| Compound | Symmetry | Case | Method | Remark | Result | observed |
|---|---|---|---|---|---|---|
| trigonal Hg8Se3Te5 | P3m1 | - | r2SCAN meta-GGA | - | V/N 33 Å³/atom | - |
| monoclinic Tl3Sc2PuTe6 | C2/m | - | r2SCAN+rVV10 | - | convex hull distance ΔE_hull 4 meV atom⁻¹; energy of cohesion 3.91 eV/atom; crystallographic density Dx 7.28 g/cc; formation enthalpy with spin-orbit coupling -1.018 eV/atom | - |
| crystalline Hf3MoN4 on amorphous HfO2 with 4.5 O/nm² between them | - | - | r2SCAN with HSE06 band edges | a learned potential made the glass; doubtful | p-type Schottky barrier height 3.654 eV | - |
| tetragonal Ba2LaZn2TaO8 | P4/mmm | p-type carriers | HSE06 + SOC | - | maximum PF/τ at 300 K 7.2 ×10¹⁰ W/(m K² s); maximum PF/τ at 600 K 18 ×10¹⁰ W/(m K² s); maximum PF/τ at 900 K 28 ×10¹⁰ W/(m K² s) | - |
| Sc3Ag2Ga4 | C2/m | - | r2SCAN meta-GGA | - | electronic DOS at the Fermi energy 0.54 per eV per atom | - |
| monoclinic Rh3CuB2 | C2/m | - | r2SCAN meta-GGA | - | average Bader volume per Rh atom 14.1 Å³; average Bader volume per Cu atom 10.9 Å³; average Bader volume per B atom 6.2 Å³ | - |
| BaAl2O4 | Ama2 | +2% biaxial strain in the (001) plane | SCAN+rVV10 | - | V/N 15 Å³/atom | unstrained BaAl2O4 (P6322): volume 14.88 Å³/atom (diffraction) |
| monoclinic InRuO4 | P21/c | - | r2SCAN meta-GGA | - | crystallographic density Dx 6.61 g/cc; formation energy with respect to competing phases 5 meV atom⁻¹; energy of cohesion 4.71 eV/atom | - |
| cubic KCdF3 | - | conduction-band electrons | HSE06 + SOC | - | thermopower S with 1e+18 carriers/cm³ at 600 K -486 μV K⁻¹; thermopower S with 1e+19 carriers/cm³ at 600 K -291 μV K⁻¹; thermopower S with 1e+20 carriers/cm³ at 600 K -118 μV K⁻¹ | - |
| Fe2O3 | C2/m | - | r2SCAN+U | - | maximum atomic magnetic moment μ_max 3.91 Bohr magnetons; spontaneous magnetization 0.00 T; energy gain of the FM state over the most stable alternative spin configuration -255 meV per magnetic atom | Fe2O3 (α, R-3c): ordered moment 4.9 μB (for Fe, 4.2 K); Fe2O3 (γ): saturation magnetisation 0.52 T (298 K) |
| Sr5Cr5O14 | R-3m | - | r2SCAN meta-GGA | - | magnetic moment per atom 0.0 μB/atom | - |
| orthorhombic RbCuZnS2 | Cmme | - | r2SCAN shifted to the HSE06 gap | - | refractive index along the a axis at 589 nm 2.27; n (E ∥ b, λ = 589 nm) 2.13; refractive index along the c axis at 589 nm 2.25 | - |
| monoclinic Ti8Sn2Bi | C2/m | - | r2SCAN meta-GGA | - | EFG tensor eigenvalue Vzz for Sn 8.19 ×10²¹ V/m²; asymmetry parameter η of the Sn EFG tensor 0.37; EFG tensor eigenvalue Vzz for Bi -12.3 ×10²¹ V/m²; asymmetry parameter η of the Bi EFG tensor 0.09; abs(CQ) for Bi 126 MHz; highest Bi NQR frequency 20.9 MHz | - |
| monoclinic HgZnF5 | C2/c | - | r2SCAN meta-GGA | - | electronic DOS at the Fermi energy 0.36 per eV per atom | - |
| rhombohedral SrPd4AlSn2 | R-3m | - | r2SCAN meta-GGA | - | real part of the dielectric function at 633 nm -7.8; imaginary dielectric function ε2(633 nm) 11 | - |
| V2Ni3Ir4 | C2/m | - | r2SCAN meta-GGA | - | spontaneous magnetization 0.14 T; spin polarization of the density of states at the Fermi level -19 % | - |
| Cu2ZnSnSe4 | I-42m | (110) surface, ending in Cu2Se2 over ZnSnSe2 and, on the other side, ending in ZnSnSe2 over Cu2Se2 | r2SCAN meta-GGA | - | surface energy γ̄ (mean of top and bottom surfaces) 0.45 J/m^2; mean direction-averaged surface stress (tensile positive) 0.6 N/m | - |
| InAs(110) (F-43m)/Na3P(0001) (P63/mmc) heterostructure | - | - | r2SCAN+rVV10 with HSE06 band edges | - | valence-band offset (InAs minus Na3P) 0.12 eV; conduction-band offset (InAs minus Na3P) -0.75 eV | - |
| cubic Sr6ZrO8 | Fm-3m | - | r2SCAN meta-GGA | - | 11 component of the elastic stiffness tensor in Voigt notation 175 GPa; 12 component of the elastic stiffness tensor in Voigt notation 52.0 GPa; 44 component of the elastic stiffness tensor in Voigt notation 56.7 GPa | - |
| monoclinic Au8Zn2Ga | C2/m | - | r2SCAN meta-GGA | - | electronic DOS at the Fermi energy 0.26 per eV per atom | - |
| monoclinic Na2Ir3O8 | C2/m | - | r2SCAN meta-GGA | - | theoretical energy gap 0.1 eV | - |
| neighborite (NaMgF3) | - | - | r2SCAN meta-GGA | - | ω_max 596 cm⁻¹; highest long-wavelength LO phonon frequency ωLO 596 cm⁻¹; mean phonon frequency 282 cm⁻¹; TD derived from the average phonon frequency 541 K; max. phononic bandgap width 0 cm⁻¹; E_ZPE 52.5 meV atom⁻¹ | - |
| triclinic Mn3FeSn2(PO4)6 | P1 | - | r2SCAN+U | - | minimum P–O interatomic distance 1.49 Å; minimum Fe–O interatomic distance 1.90 Å; minimum Mn–O interatomic distance 1.90 Å; minimum Sn–O interatomic distance 2.06 Å | - |
| monoclinic YIr6B5 | C2/m | - | r2SCAN meta-GGA | - | interband contribution to ε2 at 3 eV 16; interband contribution to ε2 at 5 eV 10 | - |